r²SCAN with HSE06 band edges run on lanthanum zirconate (La₂Zr₂O₇) (space group C2/m), Hf-on-La substitution, at the defect's most favorable μ limit finished: energy of formation for net charge +1 with the electron chemical potential at the VBM = -3.54 eV, energy of formation for net charge 0 with the electron chemical potential at the VBM = 1.55 eV, energy of formation for net charge -1 with the electron chemical potential at the VBM = 7.18 eV, energy of formation for net charge -2 with the electron chemical potential at the VBM = 12.94 eV, energy of formation for net charge -3 with the electron chemical potential at the VBM = 19.27 eV
optB86b-vdW run on carbon dioxide (CO₂) (space group C2) finished: mass density = 2.67 g cm⁻³, formation energy with respect to competing phases = 347 meV/atom; vs expt.: CO2 (dry ice, Pa-3): density 1560 kg/m³
r²SCAN with HSE06 band edges run on Cu3Ga3SiSe8 (space group P-4), P on Si's site, in the growth that favours it most finished: formation energy (E_F = E_g/2) = 0.80 eV
r2SCAN run on Rh₉La₃P₂ (space group P-3m1) finished: avg. Bader charge (La) = 1.52 e, avg. Bader charge (Rh) = -0.49 e, avg. Bader charge (P) = -0.09 e
r²SCAN+rVV10 shifted to the HSE06 gap run on CsAlN₄H₈ (space group P4/n) finished: long-wavelength refractive index = 1.66, optical permittivity ε_opt = 2.76, n(589 nm) = 1.68, long-wavelength birefringence = 0.023, Δn(589 nm) = 0.027, Abbe number = 44
r²SCAN+U+rVV10 run on molybdenum oxytrifluoride (MoOF₃) (space group Cm) finished: intralayer electron effective mass = 4.8 m₀, electron DOS mass m_de = 11 m₀, conduction band effective density of states N_c at 300 K = 9.2e+20 cm^-3, energy difference from the first conduction band to the next with the same spin = 0.22 eV, hole effective mass m_p* = 8.7 m₀, in-plane hole effective mass m*_h,∥ = 6.0 m₀
r²SCAN+rVV10 shifted to the HSE06 gap run on C₃₂H₃₂Br₂N₄Pd (space group P-1) finished: real part of the refractive index at 589 nm with the electric field 10° off the a axis = 1.73, refractive index at 589 nm for light polarized at 24° to b = 1.79, principal index of refraction at λ = 589 nm with vibration direction 16° from c = 1.93
optB88-vdW run on PbSnMg₂S₂Se₂ (space group Cm) finished: mean atomic volume = 23.8 A^3/atom
r2SCAN run on Cu₃P₄O₁₄ (space group P-1) finished: energy above hull (E_hull) = 53 meV/atom, energy of cohesion = 4.84 eV atom⁻¹, mass density = 3.70 g cm⁻³
r²SCAN+U run on MoYBa₂O₆ (space group P2₁/c) finished: mean atomic volume = 14.9 A^3/atom
HSE06 run on PtGdMgGe₂ (space group I-4m2) finished: electronic density of states near the Fermi level (within about 0.2 eV) = 0.175 states/eV per atom, electron spin polarization in an energy window around E_F = -11.11 %, G_H = 59.14 GPa, Young's modulus E in the Hill approximation = 149.4 GPa, C11 = 168.5 GPa, C12 = 63.93 GPa
HSE06 run on Mg₄B₆O₁₃ (space group I-43m), (110) facet, top layer a half-occupied layer of B, then 2 O, from the bulk band edges finished: surface electron affinity χ = 1.89 eV
DSH run on MnMg₂I₆ (space group C2/m), same cell size and shape as Mg₂CaI₆ finished: calculated E_g = 4.85 eV
r²SCAN+rVV10 run on CdₓMg₁₋ₓGeAs₂ (x = 0.875) (space group I-42d), random-alloy phase finished: E_form = -0.16 eV atom⁻¹
r²SCAN with spin–orbit coupling run on Ga₂GeS (space group I-42d) (remark: The undoped crystal's own electrons and holes change the coefficient by 10 μV/K or more up to 10¹⁸ per cm³ at 900 K, and the second set's often at heavier doping and lower temperature too. Those values hang on the gap, and on giving electrons and holes the same relaxation time. r2SCAN usually makes a gap too narrow. HSE06 gives these bands a gap of 1.54 eV) finished: σ_aa/τ at zero doping and T = 900 K = 0.0066 ×10¹⁸ per Ω m s, undoped conductivity σ along lattice vector c divided by scattering time τ at 900 K = 0.0073 ×10¹⁸ per Ω m s
vdW-DF-cx run on SnZrCa₂N₄ (space group P2/m) finished: G_H = 111.1 GPa, Young's modulus E in the Hill approximation = 271.1 GPa, ν_VRH = 0.220, polycrystalline P-wave velocity = 7.515 km s⁻¹, polycrystalline shear wave velocity = 4.504 km s⁻¹
r2SCAN run on GaIn₄As₅ (space group Imm2), -2% [100] uniaxial strain finished: min. optical phonon freq. at Γ (imag. as negative) = 46.54 cm-1
r²SCAN+U run on Ca3V2O7 (space group Cmc21) finished: E_form = -2.99 eV atom⁻¹
PET-OMat-S+D3(BJ) (machine-learned potential) run on HfSn2S4Se2 (space group C2/m), sheet, 2 layers finished: cleavage energy = 0.36 J m-2
r²SCAN+DMFT at 600 K with a fixed double counting, paramagnetic run on Fe₄ZrSi₂ (space group P4₂/mnm), double counting: fixed, bands: r2scan, kelvin: 600 finished: DMFT bandgap E_g in the PM phase = 0.0 eV, maximum persistent local magnetic moment along one axis in the paramagnetic state (DMFT) = 0.50 μ_B, largest unscreened (instantaneous) local moment along one axis within DMFT = 1.79 μ_B
SevenNet-0 (machine-learned potential) run on BaNa₄As₂ (space group R-3m) finished: mean atomic volume = 28.0 A^3/atom
r²SCAN+rVV10 run on AlScP (space group Cmcm) finished: E_form = -0.89 eV atom⁻¹
HSE06 run on SnIn₄Se₈ (space group R3m) finished: calculated E_g = 0.46 eV
PBEsol run on Sr2Bi2O2Se3 (space group C2/m), at 4 GPa finished: mean atomic volume = 22.3 A^3/atom; vs expt.: Sr2Bi2O2Se3 (P21/c) at ambient pressure: volume 24.33 Å³/atom (295 K, diffraction)
r²SCAN+rVV10 run on Sn₃AgTe₄ (space group P2/c) finished: principal component of the electric field gradient at the silver site = 0.23 ×10²¹ V/m², electric field gradient asymmetry η at the silver nucleus = 0.18
HSE06 run on Mg3B2Te6 (space group R-3c) finished: calculated min. direct gap = 1.55 eV
SevenNet-0 (machine-learned potential) run on magnesiocoulsonite (V₂MgO₄), +1.6% strain along [001], no Poisson relaxation (remark: not the ground state) finished: min. optical phonon freq. at Γ (imag. as negative) = -67.91 cm-1
r2SCAN run on RuSnTe (space group P2₁/c), (010) facet, top layer Sn, then Te finished: Sn surface-atom displacement along the outward normal, referenced to the slab center = 0.11 Å
r2SCAN run on Y₈MgS₄ (space group I4/m), (101) facet, 7.3 Å thick layer finished: electronic density of states near the Fermi level (within about 0.2 eV) = 0.763 states/eV per atom
r2SCAN run on GaHf₄SiC₂ (space group P-6m2) finished: imaginary dielectric function ε_2 (interband only) at 3 eV = 13, imaginary dielectric function ε_2 (interband only) at 5 eV = 8.2
r2SCAN run on Ir₃RhGe₄ (space group Pm) finished: absorptive part ε_2 of the interband dielectric function averaged from 800 to 2500 nm = 12
r2SCAN run on ZrSm₂S₅ (space group Pnma), calculated at 600 K finished: median free path of the heat carriers = 23 nm, median group velocity v_g of the heat carriers = 2.7 km s⁻¹, median τ_ph (heat carriers) = 6.6 ps